{"compound": "FrK2Au3Bi2", "space_group": "R-3m", "method": "r2SCAN+rVV10", "vibrational entropy at 50 K [J/(mol K)]": 131.2, "vibrational entropy at 100 K [J/(mol K)]": 241.6, "vibrational entropy at 200 K [J/(mol K)]": 372.0, "vibrational entropy at 298 K [J/(mol K)]": 449.6, "vibrational entropy at 600 K [J/(mol K)]": 588.0, "vibrational entropy at 1000 K [J/(mol K)]": 690.4}
{"compound": "FeGa2Se4", "space_group": "P-42m", "method": "r2SCAN", "vibrational entropy at 50 K [J/(mol K)]": 32.2, "vibrational entropy at 100 K [J/(mol K)]": 90.3, "vibrational entropy at 200 K [J/(mol K)]": 184.1, "vibrational entropy at 298 K [J/(mol K)]": 248.5, "vibrational entropy at 600 K [J/(mol K)]": 366.1, "vibrational entropy at 1000 K [J/(mol K)]": 455.0}
{"compound": "Y6Zn23", "space_group": "Fm-3m", "method": "r2SCAN", "vibrational entropy at 50 K [J/(mol K)]": 110, "vibrational entropy at 100 K [J/(mol K)]": 383, "vibrational entropy at 200 K [J/(mol K)]": 803, "vibrational entropy at 298 K [J/(mol K)]": 1076, "vibrational entropy at 600 K [J/(mol K)]": 1569, "vibrational entropy at 1000 K [J/(mol K)]": 1937}
{"compound": "LaZn2PN4", "space_group": "I-42m", "method": "r2SCAN", "vibrational entropy at 50 K [J/(mol K)]": 9.6, "vibrational entropy at 100 K [J/(mol K)]": 38.4, "vibrational entropy at 200 K [J/(mol K)]": 99.2, "vibrational entropy at 298 K [J/(mol K)]": 150.4, "vibrational entropy at 600 K [J/(mol K)]": 265.6, "vibrational entropy at 1000 K [J/(mol K)]": 360.8}
{"compound": "LaBiSe3", "space_group": "P2_1/m", "method": "r2SCAN+rVV10", "vibrational entropy at 50 K [J/(mol K)]": 36.0, "vibrational entropy at 100 K [J/(mol K)]": 92.5, "vibrational entropy at 200 K [J/(mol K)]": 169.0, "vibrational entropy at 298 K [J/(mol K)]": 217.0, "vibrational entropy at 600 K [J/(mol K)]": 303.0, "vibrational entropy at 1000 K [J/(mol K)]": 366.5}
{"compound": "B1 LiBr", "method": "r2SCAN", "vibrational entropy at 50 K [J/(mol K)]": 9.4, "vibrational entropy at 100 K [J/(mol K)]": 27.6, "vibrational entropy at 200 K [J/(mol K)]": 55.4, "vibrational entropy at 298 K [J/(mol K)]": 73.8, "vibrational entropy at 600 K [J/(mol K)]": 107.8, "vibrational entropy at 1000 K [J/(mol K)]": 133.0, "experiment": "standard entropy = 74.1 J/(mol K) (cubic, 298 K)"}
{"compound": "YN", "space_group": "P6_3/mmc", "method": "r2SCAN", "vibrational entropy at 50 K [J/(mol K)]": 2.2, "vibrational entropy at 100 K [J/(mol K)]": 9.4, "vibrational entropy at 200 K [J/(mol K)]": 26.8, "vibrational entropy at 298 K [J/(mol K)]": 41.6, "vibrational entropy at 600 K [J/(mol K)]": 72.8, "vibrational entropy at 1000 K [J/(mol K)]": 97.4, "experiment": "YN (Fm-3m): standard entropy = 37.7 J/(mol K) (298 K)"}
{"compound": "3C-SiC", "space_group": "F-43m", "method": "r2SCAN", "vibrational entropy at 50 K [J/(mol K)]": 0.2, "vibrational entropy at 100 K [J/(mol K)]": 1.4, "vibrational entropy at 200 K [J/(mol K)]": 7.8, "vibrational entropy at 298 K [J/(mol K)]": 16.2, "vibrational entropy at 600 K [J/(mol K)]": 40.4, "vibrational entropy at 1000 K [J/(mol K)]": 63.2, "experiment": "standard entropy = 16.5 J/(mol K) (cubic, 298 K)"}
{"compound": "BaWTeO5F2", "space_group": "P2_1/c", "method": "r2SCAN", "vibrational entropy at 50 K [J/(mol K)]": 31, "vibrational entropy at 100 K [J/(mol K)]": 83, "vibrational entropy at 200 K [J/(mol K)]": 175, "vibrational entropy at 298 K [J/(mol K)]": 247, "vibrational entropy at 600 K [J/(mol K)]": 399, "vibrational entropy at 1000 K [J/(mol K)]": 520}
{"compound": "Ba4Mg(CN2)4F2", "space_group": "P2_1/c", "method": "r2SCAN", "vibrational entropy at 50 K [J/(mol K)]": 44, "vibrational entropy at 100 K [J/(mol K)]": 141, "vibrational entropy at 200 K [J/(mol K)]": 315, "vibrational entropy at 298 K [J/(mol K)]": 445, "vibrational entropy at 600 K [J/(mol K)]": 711, "vibrational entropy at 1000 K [J/(mol K)]": 929}
{"compound": "Sr2CaTe3", "space_group": "Immm", "method": "r2SCAN+rVV10", "vibrational entropy at 50 K [J/(mol K)]": 42.0, "vibrational entropy at 100 K [J/(mol K)]": 111.6, "vibrational entropy at 200 K [J/(mol K)]": 204.6, "vibrational entropy at 298 K [J/(mol K)]": 262.2, "vibrational entropy at 600 K [J/(mol K)]": 365.4, "vibrational entropy at 1000 K [J/(mol K)]": 441.6}
{"compound": "Na3AuO2", "space_group": "P4_2/mnm", "method": "r2SCAN", "vibrational entropy at 50 K [J/(mol K)]": 21.0, "vibrational entropy at 100 K [J/(mol K)]": 58.8, "vibrational entropy at 200 K [J/(mol K)]": 124.8, "vibrational entropy at 298 K [J/(mol K)]": 174.0, "vibrational entropy at 600 K [J/(mol K)]": 271.2, "vibrational entropy at 1000 K [J/(mol K)]": 345.6}
{"compound": "CuMnCr4S8", "space_group": "F-43m", "method": "r2SCAN", "vibrational entropy at 50 K [J/(mol K)]": 20, "vibrational entropy at 100 K [J/(mol K)]": 87, "vibrational entropy at 200 K [J/(mol K)]": 237, "vibrational entropy at 298 K [J/(mol K)]": 353, "vibrational entropy at 600 K [J/(mol K)]": 582, "vibrational entropy at 1000 K [J/(mol K)]": 757}
{"compound": "K2ZnSi2O6", "space_group": "C2221", "method": "r2SCAN", "vibrational entropy at 50 K [J/(mol K)]": 21, "vibrational entropy at 100 K [J/(mol K)]": 70, "vibrational entropy at 200 K [J/(mol K)]": 160, "vibrational entropy at 298 K [J/(mol K)]": 230, "vibrational entropy at 600 K [J/(mol K)]": 386, "vibrational entropy at 1000 K [J/(mol K)]": 516}
{"compound": "Cs3Sr2USe6", "space_group": "C2/m", "method": "r2SCAN+rVV10", "vibrational entropy at 50 K [J/(mol K)]": 101, "vibrational entropy at 100 K [J/(mol K)]": 242, "vibrational entropy at 200 K [J/(mol K)]": 428, "vibrational entropy at 298 K [J/(mol K)]": 544, "vibrational entropy at 600 K [J/(mol K)]": 750, "vibrational entropy at 1000 K [J/(mol K)]": 902}
{"compound": "Mn(CO3)2", "space_group": "P2_1/c", "method": "r2SCAN+U", "vibrational entropy at 50 K [J/(mol K)]": 5.4, "vibrational entropy at 100 K [J/(mol K)]": 23.4, "vibrational entropy at 200 K [J/(mol K)]": 71.1, "vibrational entropy at 298 K [J/(mol K)]": 115.2, "vibrational entropy at 600 K [J/(mol K)]": 224.1, "vibrational entropy at 1000 K [J/(mol K)]": 323.1}
{"compound": "Ba2Sr(BO3)2", "space_group": "C2/m", "method": "r2SCAN", "vibrational entropy at 50 K [J/(mol K)]": 25, "vibrational entropy at 100 K [J/(mol K)]": 81, "vibrational entropy at 200 K [J/(mol K)]": 177, "vibrational entropy at 298 K [J/(mol K)]": 249, "vibrational entropy at 600 K [J/(mol K)]": 402, "vibrational entropy at 1000 K [J/(mol K)]": 530}
{"compound": "ZnCo2F6", "space_group": "P-31m", "method": "r2SCAN+U", "vibrational entropy at 50 K [J/(mol K)]": 11.7, "vibrational entropy at 100 K [J/(mol K)]": 51.3, "vibrational entropy at 200 K [J/(mol K)]": 139.5, "vibrational entropy at 298 K [J/(mol K)]": 210.6, "vibrational entropy at 600 K [J/(mol K)]": 355.5, "vibrational entropy at 1000 K [J/(mol K)]": 467.1}
{"compound": "LiCrSnS4", "space_group": "Imma", "method": "r2SCAN", "vibrational entropy at 50 K [J/(mol K)]": 11.9, "vibrational entropy at 100 K [J/(mol K)]": 43.4, "vibrational entropy at 200 K [J/(mol K)]": 116.2, "vibrational entropy at 298 K [J/(mol K)]": 173.6, "vibrational entropy at 600 K [J/(mol K)]": 287.0, "vibrational entropy at 1000 K [J/(mol K)]": 374.5}
{"compound": "wurtzite CoO", "method": "r2SCAN+U", "vibrational entropy at 50 K [J/(mol K)]": 3.4, "vibrational entropy at 100 K [J/(mol K)]": 12.0, "vibrational entropy at 200 K [J/(mol K)]": 29.2, "vibrational entropy at 298 K [J/(mol K)]": 43.6, "vibrational entropy at 600 K [J/(mol K)]": 74.2, "vibrational entropy at 1000 K [J/(mol K)]": 98.8, "experiment": "CoO (Fm-3m): standard entropy = 53 J/(mol K) (298.15 K, evaluated compilation)"}
{"compound": "PtS2", "space_group": "R-3m", "method": "r2SCAN+rVV10", "vibrational entropy at 50 K [J/(mol K)]": 7.2, "vibrational entropy at 100 K [J/(mol K)]": 21.0, "vibrational entropy at 200 K [J/(mol K)]": 51.3, "vibrational entropy at 298 K [J/(mol K)]": 75.6, "vibrational entropy at 600 K [J/(mol K)]": 124.2, "vibrational entropy at 1000 K [J/(mol K)]": 161.7, "experiment": "PtS2 (P-3m1): standard entropy = 74.7 J/(mol K) (298.15 K, evaluated compilation)"}
{"compound": "A15 V3Ir", "space_group": "Pm-3n", "method": "r2SCAN", "vibrational entropy at 50 K [J/(mol K)]": 4.8, "vibrational entropy at 100 K [J/(mol K)]": 24.8, "vibrational entropy at 200 K [J/(mol K)]": 70.4, "vibrational entropy at 298 K [J/(mol K)]": 104.4, "vibrational entropy at 600 K [J/(mol K)]": 170.4, "vibrational entropy at 1000 K [J/(mol K)]": 220.8}
{"compound": "Ag2Ga2Se3S", "space_group": "C2", "method": "r2SCAN", "vibrational entropy at 50 K [J/(mol K)]": 59.2, "vibrational entropy at 100 K [J/(mol K)]": 132.8, "vibrational entropy at 200 K [J/(mol K)]": 242.4, "vibrational entropy at 298 K [J/(mol K)]": 315.2, "vibrational entropy at 600 K [J/(mol K)]": 450.4, "vibrational entropy at 1000 K [J/(mol K)]": 551.2}
{"compound": "BiPdTe", "space_group": "P2_13", "method": "r2SCAN+rVV10", "vibrational entropy at 50 K [J/(mol K)]": 21.6, "vibrational entropy at 100 K [J/(mol K)]": 55.8, "vibrational entropy at 200 K [J/(mol K)]": 102.0, "vibrational entropy at 298 K [J/(mol K)]": 130.8, "vibrational entropy at 600 K [J/(mol K)]": 182.4, "vibrational entropy at 1000 K [J/(mol K)]": 220.5}
{"compound": "RuIrO4", "space_group": "I4_1md", "method": "r2SCAN", "vibrational entropy at 50 K [J/(mol K)]": 3.0, "vibrational entropy at 100 K [J/(mol K)]": 16.2, "vibrational entropy at 200 K [J/(mol K)]": 52.2, "vibrational entropy at 298 K [J/(mol K)]": 88.2, "vibrational entropy at 600 K [J/(mol K)]": 172.8, "vibrational entropy at 1000 K [J/(mol K)]": 244.2}
{"compound": "MnTi(PO4)2", "space_group": "P2_1/m", "method": "r2SCAN+U", "vibrational entropy at 50 K [J/(mol K)]": 10, "vibrational entropy at 100 K [J/(mol K)]": 42, "vibrational entropy at 200 K [J/(mol K)]": 119, "vibrational entropy at 298 K [J/(mol K)]": 187, "vibrational entropy at 600 K [J/(mol K)]": 348, "vibrational entropy at 1000 K [J/(mol K)]": 487}
{"compound": "Ag2PdCr2S6", "space_group": "C2/m", "method": "r2SCAN", "vibrational entropy at 50 K [J/(mol K)]": 48, "vibrational entropy at 100 K [J/(mol K)]": 113, "vibrational entropy at 200 K [J/(mol K)]": 235, "vibrational entropy at 298 K [J/(mol K)]": 328, "vibrational entropy at 600 K [J/(mol K)]": 507, "vibrational entropy at 1000 K [J/(mol K)]": 646}
{"compound": "Te2SeO7", "space_group": "Pmn2_1", "method": "r2SCAN+rVV10", "vibrational entropy at 50 K [J/(mol K)]": 24, "vibrational entropy at 100 K [J/(mol K)]": 68, "vibrational entropy at 200 K [J/(mol K)]": 151, "vibrational entropy at 298 K [J/(mol K)]": 219, "vibrational entropy at 600 K [J/(mol K)]": 366, "vibrational entropy at 1000 K [J/(mol K)]": 486}
{"compound": "Rb2PbThSe4", "space_group": "P2/m", "method": "r2SCAN+rVV10", "vibrational entropy at 50 K [J/(mol K)]": 68.8, "vibrational entropy at 100 K [J/(mol K)]": 166.4, "vibrational entropy at 200 K [J/(mol K)]": 291.2, "vibrational entropy at 298 K [J/(mol K)]": 368.8, "vibrational entropy at 600 K [J/(mol K)]": 506.4, "vibrational entropy at 1000 K [J/(mol K)]": 608.0}
{"compound": "KReF8", "space_group": "P4/nmm", "method": "r2SCAN", "vibrational entropy at 50 K [J/(mol K)]": 48, "vibrational entropy at 100 K [J/(mol K)]": 104, "vibrational entropy at 200 K [J/(mol K)]": 192, "vibrational entropy at 298 K [J/(mol K)]": 263, "vibrational entropy at 600 K [J/(mol K)]": 415, "vibrational entropy at 1000 K [J/(mol K)]": 537}
{"compound": "Ba3ZnTiWO9", "space_group": "P6_3mc", "method": "r2SCAN", "vibrational entropy at 50 K [J/(mol K)]": 36, "vibrational entropy at 100 K [J/(mol K)]": 114, "vibrational entropy at 200 K [J/(mol K)]": 256, "vibrational entropy at 298 K [J/(mol K)]": 369, "vibrational entropy at 600 K [J/(mol K)]": 600, "vibrational entropy at 1000 K [J/(mol K)]": 783}
{"compound": "NiBi3", "space_group": "Pnma", "method": "r2SCAN+rVV10", "vibrational entropy at 50 K [J/(mol K)]": 52.8, "vibrational entropy at 100 K [J/(mol K)]": 104.8, "vibrational entropy at 200 K [J/(mol K)]": 168.0, "vibrational entropy at 298 K [J/(mol K)]": 206.4, "vibrational entropy at 600 K [J/(mol K)]": 275.6, "vibrational entropy at 1000 K [J/(mol K)]": 326.4}